DFT results

Formula  Space group  System  Method  Remark  Result  measured
Cr(PO4)F  C2/c, No. 15  for T = 300 K  r2SCAN+U  -  frequency below which heat is carried (50%) 99 cm-1; frequency below which heat is carried (90%) 301 cm-1  -
Ca-Zn-Ga compound Ca3Zn6Ga5  Pmmn, No. 59  -  r²SCAN  -  mean Bader charge (Ca) 1.36 e; mean Bader charge (Zn) -0.26 e; mean Bader charge (Ga) -0.51 e  -
Ti-Pd compound TiPd2  -  film with its surfaces parallel to the (001) planes, ~9 Å thick, outermost Pd replaced by Co  r²SCAN  doubtful  net moment 0.15 μB/atom  -
orthorhombic perovskite CaTiO3  -  Li-on-Ca substitution, defect formation energy minimized over growth conditions  r2SCAN with HSE06 band edges  further charges may be stable; By its imaginary polar vibration the perfect crystal would distort at 0 K, and these numbers are for the undistorted form  formation energy with Fermi level at valence band top (charge +2) 0.30 eV; formation energy with Fermi level at valence band top (charge +1) 1.19 eV; formation energy with Fermi level at valence band top (charge -1) 2.75 eV  -
C13H15N3O8  P-1, No. 2  -  r2SCAN+rVV10 shifted to the HSE06 gap  -  onset of direct absorption at 1 per μm 4.33 eV; computed onset above band gap 0.09 eV; onset of direct absorption at 10 per μm 4.93 eV; direct absorption at 589 nm 0.00 per μm; efficiency of an ideal solar cell 0.5 μm thick by direct absorption 0.0 %  -
La-Co-Ag compound La12Co6Ag  Im-3, No. 204  -  r²SCAN  -  nearest neighbours (Co–Co) 2.27 Å; nearest neighbours (La–Co) 2.77 Å; nearest neighbours (La–Ag) 3.71 Å  -
Rh-Au compound RhAu5  Cm, No. 8  -  r²SCAN  -  states at Fermi level with spin-orbit coupling 0.47 per eV per atom  -
Fe-Zn compound FeZn3  Pm-3m, No. 221  -  r2SCAN + SOC  -  orbital moments (spins along a, Fe) 0.049 μB  -
half-Heusler TaFeSb  -  -  HSE06  -  computed band gap 1.59 eV  band gap 0.53 eV (room-temperature FTIR reflectance)
terbium tantalum oxide TbTaO4  C2/c, No. 15  (010) surface plane, 5.5 Å thick layer  PBEsol  -  work function 5.40 eV  -
thallium hafnium tungsten oxide Tl2HfW3O12  R-3m, No. 166  -  r²SCAN  -  energy of formation -2.35 eV/atom  -
Ag2Hf(PO4)2  P-3, No. 147  -  HSE06  -  computed band gap 4.74 eV  -
SrCaSc2P2O2  Pm  -  MACE-MPA-0+D3(BJ) (machine-learned potential)  doubtful: it relaxed to a cell whose proportions differ from the given one's by over 8%  transverse speed of sound in a polycrystal 2.395 km/s; elastic Debye temperature 288.7 K  -
ZnGeP2  P-4m2  -  r²SCAN  -  bulk modulus 85 GPa  ZnGeP2 (I-42d): bulk modulus 79 GPa (energy-dispersive x-ray diffraction in a diamond anvil cell)
Rb2WBr6  C2/m  -  r2SCAN+U+rVV10  -  mean Bader basin volume (Rb) 28.4 Å³; mean Bader basin volume (W) 14.3 Å³; mean Bader basin volume (Br) 35.9 Å³  -
barium calcium zirconium oxide BaCaZr2O6  Imm2, No. 44  electron transport  HSE06 + SOC  -  Seebeck coefficient at 600 K (doping 1e+18 per cm³) -649 μV/K; Seebeck coefficient at 600 K (doping 1e+19 per cm³) -453 μV/K; Seebeck coefficient at 600 K (doping 1e+20 per cm³) -269 μV/K; Seebeck coefficient at 600 K (doping 1e+21 per cm³) -130 μV/K  -
K7CN2  P-3m1, No. 164  -  r²SCAN  -  density 1.07 g/cm³; energy above competing phases 41 meV/atom; cohesive energy 2.57 eV/atom  -
strontium nickel titanium oxide SrNi3Ti4O12  Im-3, No. 204  -  r2SCAN+U  -  mean spins with what they induce (Ni) 2 μB  -
calcium manganese bromide CaMn5Br12  C2/m, No. 12  -  r2SCAN+U+rVV10  -  energy above hull 7 meV/atom; density 4.23 g/cm³  -
Sc-Zr-Al compound ScZr9Al2  P4/mmm, No. 123  -  r²SCAN  -  states at the Fermi level 1.04 per eV per atom  -
potassium titanium sulfide KTiS2  R-3m, No. 166  -  r²SCAN  -  states at the Fermi level 0.29 per eV per atom  -
C14H19NO3  Cc, No. 9  -  r2SCAN+rVV10  -  nearest neighbours (H–O) 0.98 Å; nearest neighbours (H–N) 1.02 Å; nearest neighbours (C–H) 1.08 Å; nearest neighbours (C–O) 1.25 Å; nearest neighbours (C–C) 1.38 Å  -
Zr5FeRu4  P4/mmm  -  r²SCAN  -  mean Bader basin volume (Zr) 13.3 Å³; mean Bader basin volume (Fe) 18.1 Å³; mean Bader basin volume (Ru) 21.6 Å³  -
BeAlAsTe  R3m, No. 160  -  HSE06  -  computed band gap 2.32 eV  -